{"compound": "aluminum antimonide(100)", "method": "r²SCAN", "surface energy [J/m2]": 0.9}
{"compound": "CeYCu2Si2", "space_group": "P-3m1, trigonal", "method": "r²SCAN", "ε1 at 633 nm": -3.2, "imaginary part of the dielectric function at 633 nm": 16}
{"compound": "BaSiN2", "space_group": "Cmce, orthorhombic", "system": "oxygen-for-nitrogen substitution (O_N), at (0, 0.1, 0.42), Wyckoff 8f", "method": "r2SCAN with HSE06 band edges", "zero-phonon line (ZPL) for hole capture at q = -1 [eV]": 2.79, "lattice relaxation energy for hole capture by the -1 charge state [eV]": 0.99, "⟨ħω⟩ (h⁺ capture, initial q = -1) [meV]": 64, "Huang–Rhys factor S (lower bound, hole capture, q = -1)": 15.6, "classical barrier ΔEb for non-radiative hole capture in the -1 charge state [eV]": 0.82, "emission peak energy for radiative hole capture in charge state -1 [eV]": 1.80}
{"compound": "CsHgMoCl6", "space_group": "P312, trigonal", "method": "r2SCAN+U+rVV10", "Weiss constant θ [K]": -34}
{"compound": "Mg11Pd4In9", "space_group": "Cmmm, orthorhombic", "method": "r²SCAN", "computed bandgap energy [eV]": 0.0}
{"compound": "Ti5CrSb2", "space_group": "I4/mcm, tetragonal", "method": "r²SCAN", "electric field gradient (EFG) Vzz at chromium nuclei [×10²¹ V/m²]": -1.97, "Cr-site field-gradient asymmetry parameter": 0.00, "Cr NQCC (absolute value) [MHz]": 7.14, "maximum chromium nuclear quadrupole resonance (NQR) frequency [MHz]": 3.57, "electric field gradient (EFG) Vzz at antimony nuclei [×10²¹ V/m²]": -12.9, "Sb-site field-gradient asymmetry parameter": 0.99}
{"compound": "Mg6AgSn", "space_group": "P-6m2, hexagonal", "method": "r²SCAN", "smallest magnesium–magnesium separation d_min [angstrom]": 3.02, "shortest Mg–Ag distance [angstrom]": 3.06, "shortest Mg–Sn distance [angstrom]": 3.10}
{"compound": "rock salt barium selenide", "space_group": "Fm-3m, cubic", "observed": "volume = 35.94 Å³/atom (diffraction)", "method": "LAK", "cell volume per atom [Å^3/atom]": 38}
{"compound": "Ti3VN4", "space_group": "I4/mmm, tetragonal", "method": "r²SCAN", "shear modulus of elasticity [GPa]": 194, "Young's modulus [GPa]": 475}
{"compound": "Au2SbSe3", "space_group": "P-1, triclinic", "method": "r2SCAN+rVV10", "theoretical density [g/cm3]": 7.88, "formation energy with respect to competing phases [meV/atom]": 52, "energy of cohesion [eV per atom]": 3.20}
{"compound": "MnAu4", "space_group": "Immm, orthorhombic", "method": "r²SCAN", "bulk resistivity times mean free path along the axis where the product is largest [×10⁻¹⁶ Ω m²]": 12.9, "spin polarisation of the current [%]": 48}
{"compound": "Sc4C2F", "space_group": "R-3m, rhombohedral", "method": "r²SCAN", "shear modulus of elasticity [GPa]": 52.1, "Young's modulus [GPa]": 132, "Poisson ratio (ν)": 0.27, "theoretical density [g/cm3]": 3.51, "bulk modulus (K) [GPa]": 93.6, "universal anisotropy index A^U": 1.4}
{"compound": "Be4HgTe5", "space_group": "I-4m2, tetragonal", "method": "MGGAC", "me* [m_e]": 1.02}
{"compound": "Y4Se2S", "space_group": "R-3m, rhombohedral", "method": "r2SCAN+rVV10", "DOS at the Fermi level [per eV per atom]": 0.56}
{"compound": "HfTa6Sn6", "space_group": "P6/mmm", "method": "r²SCAN", "bulk modulus [GPa]": 129}
{"compound": "wurtzite AlN", "space_group": "P63mc", "observed": "bulk modulus = 207.9 GPa (hexagonal)", "method": "LDA", "bulk modulus [GPa]": 211}
{"compound": "ScMgPdPt", "space_group": "F-43m, cubic", "method": "r²SCAN", "Drude plasma frequency [eV]": 6.35, "r.m.s. Fermi speed [×10⁵ m/s]": 6.73, "product of resistivity and mean free path [×10⁻¹⁶ Ω m²]": 9.02}
{"compound": "Ba3SrRhO6", "space_group": "R-3c", "method": "r²SCAN", "electric field gradient (EFG) Vzz at barium nuclei [×10²¹ V/m²]": -16.3, "Ba-site field-gradient asymmetry parameter": 0.50, "Ba NQCC (absolute value) [MHz]": 93.0, "maximum barium nuclear quadrupole resonance (NQR) frequency [MHz]": 48.5, "electric field gradient (EFG) Vzz at strontium nuclei [×10²¹ V/m²]": -18.3, "Sr-site field-gradient asymmetry parameter": 0.03}
{"compound": "Ba3Zn2Sn3", "space_group": "Cmcm", "method": "r²SCAN", "Sn 5p orbital occupancy per atom": 3.9, "EF-referenced center of mass of the occupied Sn 5p partial DOS [eV]": -1.98}
{"compound": "InGa7N8", "space_group": "Cm, monoclinic", "method": "r2SCAN shifted to the HSE06 gap", "long-wavelength index of refraction": 2.27, "high-frequency dielectric constant ε∞": 5.16, "refractive index at 589 nm": 2.37, "birefringence in the long-wavelength limit": 0.027, "birefringence value (Δn) at λ = 589 nm": 0.030, "optical absorption edge at 1 μm⁻¹ (direct transitions only) [eV]": 2.72}
{"compound": "MnGaGe", "space_group": "P4/nmm, tetragonal", "system": "(001)-plane biaxial strain: +2.4%", "method": "PBEsol+DMFT", "largest persistent d-electron local moment in the paramagnet [Bohr magnetons]": 1.854, "largest instantaneous d-electron local moment [Bohr magnetons]": 2.555}
{"compound": "PbLiSeF", "space_group": "P4/nmm, tetragonal", "method": "LDA", "lowest zone-centre optic mode frequency (negative when imaginary) [cm-1]": 53.15}
{"compound": "C18H16S2", "space_group": "P-1, triclinic", "method": "r2SCAN+rVV10 shifted to the HSE06 gap", "RI at 589 nm (vibration direction 27° from a)": 1.66, "index of refraction at 22° to the b-axis for a wavelength of 589 nm": 2.32, "n at 589 nm along the indicatrix axis 14° from the crystallographic c axis": 2.91}
{"compound": "potassium disulfide", "space_group": "P-62m, hexagonal", "method": "r2SCAN and r2SCAN+rVV10", "remark": "signs depend on the cell's orientation", "electro-optic tensor element r11 [pm/V]": -0.02}